The first ionization energy of F is 17.42 eV. In the gas phase, Ba has a first ionization energy of 5.21 eV as a free atom. The first ionization energy of the P atom is 10.49 eV. Tables give the first ionization energy of H as 13.60 eV.